When sodium orthosilicate (Na$_{4}$SiO$_{4}$) (#114) is calculated with hybrid DFT (HSE06), the calculated direct gap E$_{g}$^dir is 5.10 eV.

We ran hybrid DFT (HSE06) on wulfenite (PbMoO4) (I41/a) and found that its calculated direct gap E$_{g}$^dir is 3.88 eV.

When zinc-blende cadmium telluride is calculated with hybrid DFT (HSE06), the calculated direct gap E$_{g}$^dir is 1.55 eV. Experimentally, CdTe (F-43m) has a band gap of 1.45 eV (298 K).

When Na$_{2}$Ho$_{3}$F$_{11}$ (#1) is calculated with DFT (PBEsol) (remark: 4f levels left out), the calculated direct gap E$_{g}$^dir is 6.85 eV.

We ran DFT (r2SCAN) on NaCoSi$_{2}$O$_{6}$ (#15) and found that its calculated direct gap E$_{g}$^dir is 1.90 eV.

When NaLiBa$_{2}$H$_{6}$ (#59) is calculated with DFT (r2SCAN), the calculated direct gap E$_{g}$^dir is 3.30 eV.

We ran hybrid DFT (HSE06) on Ca2Ag3TaO6 (C2/m) and found that its calculated direct gap E$_{g}$^dir is 3.26 eV.

When AgAuCl$_{2}$ (#12) is calculated with hybrid DFT (HSE06), the calculated direct gap E$_{g}$^dir is 2.85 eV.

We ran hybrid DFT (HSE06) on CsYMo$_{2}$O$_{8}$ (#13) and found that its calculated direct gap E$_{g}$^dir is 5.19 eV, its mass density is 4.52 g/cc and its formation energy with respect to competing phases is 25 meV atom⁻¹.

When AlHF$_{2}$ (#1) is calculated with hybrid DFT (HSE06), the calculated direct gap E$_{g}$^dir is 6.63 eV.

When KSrP (P-62m) is calculated with hybrid DFT (HSE06), the calculated direct gap E$_{g}$^dir is 1.50 eV.

We ran DFT (PBE) on AlZn2CsTe4 (P2, #3) and found that its calculated direct gap E$_{g}$^dir is 1.64 eV.

When nickel orthotellurate (Ni$_{3}$TeO$_{6}$) (#148) is calculated with DFT (r2SCAN), the calculated direct gap E$_{g}$^dir is 1.47 eV. In experiments on Ni3TeO6 (R3), the optical gap is 2.6 eV (roughly, the onset of strong interband transitions, at 4.2 and 300 K, from optical transmittance, on a single crystal).

We ran hybrid DFT (HSE06) on Sr2Ge5S12 (P1) and found that its calculated direct gap E$_{g}$^dir is 2.41 eV.

We ran DFT (r2SCAN) on Lu$_{2}$HfO$_{5}$ (#15) and found that its calculated direct gap E$_{g}$^dir is 5.12 eV.

We ran hybrid DFT (HSE06) on RbBrCl (#139) and found that its calculated direct gap E$_{g}$^dir is 3.32 eV.

We ran hybrid DFT (HSE06) on SrCuF$_{4}$ (#140) and found that its calculated direct gap E$_{g}$^dir is 5.61 eV and its mass density is 4.37 g/cc.

When K$_{2}$SrBr$_{4}$ (#122) is calculated with HSEsol, the calculated direct gap E$_{g}$^dir is 5.39 eV, the mass density is 3.70 g/cc and the formation energy with respect to competing phases is 21 meV atom⁻¹.

When BaPb$_{2}$BrF$_{5}$ (#123) is calculated with hybrid DFT (HSE06), the calculated direct gap E$_{g}$^dir is 4.02 eV.

When Rb$_{2}$KH$_{2}$(BH$_{4}$) (#156) is calculated with hybrid DFT (HSE06), the calculated direct gap E$_{g}$^dir is 4.61 eV.

We ran DFT (r2SCAN) on KVCl$_{3}$ (#194) and found that its calculated direct gap E$_{g}$^dir is 2.65 eV.

When Cs$_{2}$Cu$_{3}$ZrF$_{12}$ (#166) is calculated with hybrid DFT (HSE06), the calculated direct gap E$_{g}$^dir is 4.73 eV and the mass density is 4.11 g/cc.

We ran hybrid DFT (HSE06) on RbNaSeO3 (P63mc) and found that its calculated direct gap E$_{g}$^dir is 6.19 eV.

We ran hybrid DFT (HSE06) on Cs$_{2}$Si$_{2}$S$_{5}$ (#5) and found that its calculated direct gap E$_{g}$^dir is 4.41 eV.

When Ba2PbTiO6 (Fm-3m) is calculated with hybrid DFT (HSE06), the calculated direct gap E$_{g}$^dir is 3.15 eV, the mass density is 7.45 g/cc and the formation energy with respect to competing phases is 7 meV atom⁻¹.

When BiSnO2Cl (I4mm) is calculated with hybrid DFT (HSE06), the calculated direct gap E$_{g}$^dir is 2.48 eV.

When Si$_{6}$XeO$_{12}$ (#148) is calculated with hybrid DFT (HSE06), the calculated direct gap E$_{g}$^dir is 7.54 eV.

We ran hybrid DFT (HSE06) on Sr$_{2}$SnSe$_{4}$ (#40) and found that its calculated direct gap E$_{g}$^dir is 2.90 eV.

We ran hybrid DFT (HSE06) on BaCuSeF (#129) and found that its calculated direct gap E$_{g}$^dir is 2.53 eV. As measured, it has a band gap of 3.0 eV (optical measurement).

We ran hybrid DFT (HSE06) on potassium cuprate(III) (KCuO$_{2}$) (#63) and found that its calculated direct gap E$_{g}$^dir is 3.35 eV.

When Ac$_{2}$GeI$_{2}$ (#166) is calculated with hybrid DFT (HSE06), the calculated direct gap E$_{g}$^dir is 0.87 eV.

We ran hybrid DFT (HSE06) on Li$_{11}$Bi$_{2}$I$_{5}$ (#160) and found that its calculated direct gap E$_{g}$^dir is 2.10 eV.